formula, symmetry, case, functional, remark, result, observed
Ti₂Cr₃Co, R3̄m, -, DFT-r2SCAN, -, unscreened Drude plasma energy 3.62 eV; lowest volume plasmon energy E_p 10.79 eV; solar absorptivity of the opaque material 38 %; VLT (10 nm film) 14 %; interband ε_2 averaged over 800–2500 nm 45, -
La4Ag3Au, Pm, -, DFT-r2SCAN, -, DOS at E_F with SOC 0.65 per eV per atom, -
YBi2O4Br, P4/mmm, -, r2SCAN with spin–orbit coupling, -, Seebeck coefficient at zero doping and 900 K with 1/τ(E) ∝ DOS(E) -881 μV/K, -
CaB₂C₂, Pnnm, -, AM05, -, formation energy -0.20 eV atom⁻¹, -
Zn3WN4, I-42m, -, DFT-r2SCAN, -, stiffness matrix element C11 226 GPa; stiffness matrix element C12 130 GPa; stiffness matrix element C13 134 GPa; stiffness matrix element C33 221 GPa; stiffness matrix element C44 87.8 GPa; stiffness matrix element C66 90.7 GPa, -
Ag₂WO₄, Pnnm, -, DFT-r2SCAN, -, VB1–VB2 splitting 0.00 eV, -
MgMnSiO5, P-1, -, r2SCAN+U, -, highest spin moment in any atom-centred sphere 2.51 μB, -
BeAg₂SnTe₄, I4̄2m, -, DFT-r2SCAN, -, mean atomic volume 30.3 A^3/atom, -
BeSiAsP, I2₁2₁2₁, p-type transport, HSE06 with spin–orbit coupling, -, thermopower S with 1e+18 carriers/cm³ at room temperature 468 μV/K; thermopower S with 1e+19 carriers/cm³ at room temperature 278 μV/K; thermopower S with 1e+20 carriers/cm³ at room temperature 126 μV/K; thermopower S with 1e+21 carriers/cm³ at room temperature 43 μV/K, -
a-SiO₂-K₂O-P₂O₅ (molar ratio 66.7:20:13.3), -, -, r2SCAN+rVV10, a learned potential made the glass; this method failed its lab check; its conductivities tend to be low, κ_AF(100 K) 0.319 W m⁻¹ K⁻¹; κ_AF(150 K) 0.399 W m⁻¹ K⁻¹; κ_AF(200 K) 0.454 W m⁻¹ K⁻¹; κ_AF(250 K) 0.495 W m⁻¹ K⁻¹; κ_AF(400 K) 0.572 W m⁻¹ K⁻¹; κ_AF(500 K) 0.602 W m⁻¹ K⁻¹, -
ThBe₁₃, Fm3̄c, -, DFT-r2SCAN, -, Th 6d electron count per atom (filled states) 2.8; band center ε_6d − E_F of occupied Th states -2.75 eV; Th 5f electron count per atom (filled states) 0.4; band center ε_5f − E_F of occupied Th states -2.03 eV, -
Nb3Pd, Pm-3n, (111) surface, DFT-r2SCAN, -, vacuum work function 3.82 eV, -
FeB-type LaSi, -, -, LAK, -, length of lattice vector a 8.532 Å; length of lattice vector b 4.051 Å; lattice parameter c 6.148 Å, "a = 8.38, b = 3.99, c = 6.02 Å (diffraction, on the paper's own axes)"
orthorhombic NiGe, -, -0.8% biaxial strain in the (010) plane, DFT-r2SCAN, -, mean atomic volume 13.2 A^3/atom, unstrained NiGe (Pnma): volume = 13.40 Å³/atom (diffraction)
Pb₂In₂S₃Po₂, P3̄m1, "+2.4% biaxial strain in the (0001) plane, other dimensions held", rVV10, -, DOS near E_F (about ±0.2 eV) 0.118 states/eV per atom, -
ThAu₂Ge₂, I4/mmm, -, DFT-r2SCAN, -, unscreened Drude plasma energy 4.04 eV; lowest unscreened intraband plasma energy over electric-field directions 3.53 eV; lowest volume plasmon energy E_p 13.44 eV; solar absorptivity of the opaque material 42 %; VLT (10 nm film) 19 %; width of the hyperbolic region 0.00 eV, -
Na₂TiO₃, C2/c, -, DFT-PBEsol, -, frequency of the lowest Γ-point optical mode (negative values denote imaginary frequencies) 144.5 cm^-1; average electronic part of the relative permittivity 3.255; mean long-wavelength refractive index 1.804, -
Mg₂FeTeO₆, P1, -, r2SCAN+U, -, Fe spin moment magnitude (with SOC) 3.40 μB, -
C₈H₃₄Al₂N₆O₁₆P₄, P1̄, -, r2SCAN+rVV10, -, average electron effective mass 1.30 m_0, -
ZnMoO₄, P2₁/c, -, HISS, -, frequency of the lowest Γ-point optical mode (negative values denote imaginary frequencies) 12.76 cm^-1, -
C15 GdFe₂, Fd3̄m, -, DFT-PBEsol, -, magnetization M 1.38 μB/atom, saturation moment per atom = 1.12 μB (C15)
MgFe₂P₂, I4/mmm, -, DFT-r2SCAN, -, main component V_zz of the EFG tensor at Mg -0.91 ×10²¹ V/m²; magnesium electric field gradient (EFG) asymmetry parameter 0.10; Mg quadrupolar coupling constant C_Q (absolute value) 4.37 MHz; highest ν_NQR(Mg) 1.31 MHz; main component V_zz of the EFG tensor at Fe -1.41 ×10²¹ V/m²; iron electric field gradient (EFG) asymmetry parameter 0.25, -
Tl₂NdSmSe₄, P2/m, -, r2SCAN+rVV10, -, "effective hole mass along the ab-plane normal 0.18 m_0; m*_h,a 0.39 m_0; m_h* (∥ b) 0.39 m_0", -
WMoPt₂, I4/mmm, -, DFT-r2SCAN, -, formation energy -0.23 eV atom⁻¹, -
α-Al₂O₃, -, V(Al)–Zn(Al) pair, DFT-HSE06, Zn_Al–v_Al(-4) may not be converged; Zn_Al–v_Al can rearrange into a lower defect, transition level (4−/3−) above E_v 2.62 eV; transition level (4−/3−) below E_c 5.48 eV, -
SrCu₃O₄, P4/mmm, -, DFT-r2SCAN, doubtful, mean atomic volume 13.3 A^3/atom, -
sulvanite-type Cu₃TaTe₄, -, -, r2SCAN with spin–orbit coupling, "The undoped crystal's own electrons and holes change the coefficient by 10 μV/K or more up to 10¹⁸ per cm³ at 900 K, and the second set's often at heavier doping and lower temperature too. Those values hang on the gap, and on giving electrons and holes the same relaxation time. r2SCAN usually makes a gap too narrow. HSE06 gives these bands a gap of 1.58 eV", 600 K conductivity-to-relaxation-time ratio (undoped) 0.00012 ×10¹⁸ per Ω m s; 900 K conductivity-to-relaxation-time ratio (undoped) 0.0087 ×10¹⁸ per Ω m s, -
Co₂Mn₃Sn(PO₄)₆, P1, -, r2SCAN+U, -, hull distance 41 meV per atom; density 3.72 g cm⁻³; formation energy E_f calculated with spin–orbit coupling (SOC) -2.194 eV atom⁻¹, -
GdO(OH), P2₁/m, -, DFT-r2SCAN, -, magnetization M 0.00 μB/atom, -
P63/mmc Hf3Al3C5(0001) on Fd-3m Ag2MoO4(111), -, -, r2SCAN+rVV10 with HSE06 band edges, this method failed a lab check: a barrier's change between two metals on one substrate, n-type SBH 1.65 eV; p-type SBH 1.85 eV, -
Sr₃Tl₂Pb, Cmmm, -, DFT-r2SCAN, -, real part of the dielectric constant at a wavelength of 633 nm -9.6; ε″(633 nm) 7.0, -
a-Ge₂₀Se₈₀, -, -, r2SCAN+rVV10, a learned potential made the glass; its conductivities tend to be high, "Cahill-Pohl minimum thermal conductivity at room temperature 0.23 W m⁻¹ K⁻¹; κ_min (Cahill-Pohl, high-T limit) 0.23 W m⁻¹ K⁻¹; P-wave velocity V_P 2.04 km s⁻¹; transverse acoustic velocity 1.06 km s⁻¹", -